Simulation summary

Sn₅S₂Se₂Te (#160) / GW (G0W0@r2SCAN) (remark: doubtful) / theoretical lowest direct band-gap energy E_dir: 0.344 eV
GaSb (#57) / r2SCAN+rVV10, for the best-conducting or the mean polarisation (remark: above a zero of ε1 at 0.70 eV that is too damped to count) / lowest plasmon resonance energy (max-conductivity or avg. polarization): 14.52 eV
Pd₈Te (#139) / r²SCAN / shortest Pd–Pd bond length: 2.76 Å / shortest Pd–Te distance: 2.78 Å
InGa₅Bi₆ (#156), under 4 GPa / GGA-PBEsol / lowest optical-branch frequency at the BZ center (negative for an imaginary mode): 12.63 1/cm
K₂Mo₂O₅(SeO₃)₂ (#62) / HSE / theoretical VBM–CBM gap: 4.06 eV
Li2HgGeTe4 (I-42m) / HSE / theoretical E_g^dir: 1.21 eV
1L GaSe on a Ta₂Se electrode / r2SCAN+rVV10 with HSE06 band edges (remark: this method failed a lab check: a barrier's change between two contacts, against spectra) / Schottky barrier to the conduction band: 0.519 eV / Schottky barrier to the valence band: 2.469 eV
TaFe₄Al₃ (#123) / HSE / average DOS within approximately ±0.2 eV of the Fermi level: 0.368 states/eV per atom / spin polarisation in the vicinity of the Fermi level: -31.45 % / maximum local spin moment: 2.627 Bohr magnetons
CaGa₂WTe₆ (#2) / r²SCAN / enthalpy of formation: -0.56 eV atom⁻¹
BaSiP₂O₈ (#12) / DD-r2SCANH / theoretical largest spacing between adjacent energy levels near the Fermi level: 9.575 eV / theoretical HOMO-LUMO gap: 9.575 eV
HfZrSbP (#160) / r²SCAN / average DOS within approximately ±0.2 eV of the Fermi level: 0.118 states/eV per atom
NiZr2Te4 (Cm) / r2SCAN+rVV10 / volume per atom: 26.1 Å³ per atom
Nd₂InGe₂ (#127) / r²SCAN / mean atoms-in-molecules (AIM) basin volume for Nd: 21.7 Å^3 / mean atoms-in-molecules (AIM) basin volume for In: 28.7 Å^3 / mean atoms-in-molecules (AIM) basin volume for Ge: 26.0 Å^3
SrLaRh₂In₄ (#38) / r²SCAN / mean atoms-in-molecules (AIM) basin volume for Sr: 18.8 Å^3 / mean atoms-in-molecules (AIM) basin volume for La: 23.6 Å^3 / mean atoms-in-molecules (AIM) basin volume for Rh: 23.7 Å^3 / mean atoms-in-molecules (AIM) basin volume for In: 24.5 Å^3
AgGa6 (P4/mmm) / r²SCAN / CIE L*: 93 / CIE a*: -1 / yellowness (b*): -1 / chroma (C*_ab): 1
Hf₂SbSe₂ (#166) / r2SCAN+rVV10 / modulus of rigidity: 24.4 GPa / modulus of elasticity: 61.7 GPa / Poisson ratio: 0.26 / ρ: 8.48 g cm⁻³ / bulk modulus under hydrostatic loading: 40.1 GPa / universal anisotropy: 2.0
ZrTiSb (P4/nmm) / r²SCAN / Ti spin moment magnitude (with SOC): 0.50 Bohr magnetons
Sr₄Au₂Bi₅ (#10) / r2SCAN+rVV10 / enthalpy of formation: -0.71 eV atom⁻¹
K2PbThS4 (P2/m) / r2SCAN+rVV10 / enthalpy of formation: -1.65 eV atom⁻¹
SrCuAs (#187), (112̄0) surface plane, 6.2 Å slab / vdW-DF2 (remark: doubtful: it includes the strain energy of another functional's geometry) / surface energy per unit area: 0.77 J/m^2
RhIrGa2 (P4/mmm), 193Ir Mössbauer spectrum / r²SCAN / Ir isomer shift relative to Ir metal: -1.17 mm/s
Cu₄AuZn₄ (#139) / r²SCAN / DOS at E_F with SOC: 0.28 per eV per atom
CsCrO₃Cl (#62) / r²SCAN / average Bader charge of Cs: 0.92 e / average Bader charge of Cr: 2.09 e / average Bader charge of Cl: -0.57 e / average Bader charge of O: -0.82 e
LaNi2Si (P63/mmc) / r²SCAN / Drude plasma energy ħΩ_p: 4.52 eV / root mean square (RMS) electron velocity on the Fermi surface: 4.88 ×10⁵ m/s / ρ·λ: 12.8 ×10⁻¹⁶ Ω m² / plasma frequency along the direction where it is lowest: 2.66 eV / largest principal value of ω_p: 5.21 eV / ρλ along the most favorable axis: 9.69 ×10⁻¹⁶ Ω m²
GeP₂S₆ (#146) / r2SCAN+rVV10 / mean atoms-in-molecules (AIM) basin volume for Ge: 11.8 Å^3 / mean atoms-in-molecules (AIM) basin volume for P: 11.2 Å^3 / mean atoms-in-molecules (AIM) basin volume for S: 26.2 Å^3
TiRh2Al3 (P4/mmm) / GGA-PBEsol / single-crystal elastic constant C33: 203.7 GPa / single-crystal elastic constant C44: 122.7 GPa / Poisson's ratio (Voigt–Reuss–Hill average): 0.268 / isotropic aggregate V_P: 6.598 km/s / transverse elastic wave velocity in the polycrystal: 3.713 km/s / Θ_D (elastic): 509.6 K
Fe₃Al (#225) / revPBE+D3 / K_0: 191 GPa [experiment: bulk modulus = 144 GPa (single crystal, single-crystal elastic constants)]
Ta₃ReSe₈ (#44), V_Se⁰ (site 1 of 4), calculated in a cell of 24 atoms / optPBE-vdW / average DOS within approximately ±0.4 eV of the Fermi level: 0.485 states/eV per atom
BaAg₈As₄ (#87) / r²SCAN / mean atoms-in-molecules (AIM) basin volume for Ba: 29.6 Å^3 / mean atoms-in-molecules (AIM) basin volume for Ag: 18.4 Å^3 / mean atoms-in-molecules (AIM) basin volume for As: 25.0 Å^3
AgBTeSe (I212121) / r2SCAN+rVV10 / volume per atom: 21.2 Å³ per atom
Y₃IrAg₂ (#164) / r²SCAN / modulus of rigidity: 33.0 GPa / modulus of elasticity: 88.5 GPa / Poisson ratio: 0.34 / ρ: 8.39 g cm⁻³ / bulk modulus under hydrostatic loading: 92.1 GPa / universal anisotropy: 0.05
Ba₇SrTi₈O₂₄ (#107), electrons in the conduction band / r2SCAN + spin-orbit coupling / thermopower at 600 K for a doping level of 1e+18 cm⁻³: -626 μV K⁻¹ / thermopower at 600 K for a doping level of 1e+19 cm⁻³: -428 μV K⁻¹ / thermopower at 600 K for a doping level of 1e+20 cm⁻³: -236 μV K⁻¹ / thermopower at 600 K for a doping level of 1e+21 cm⁻³: -68 μV K⁻¹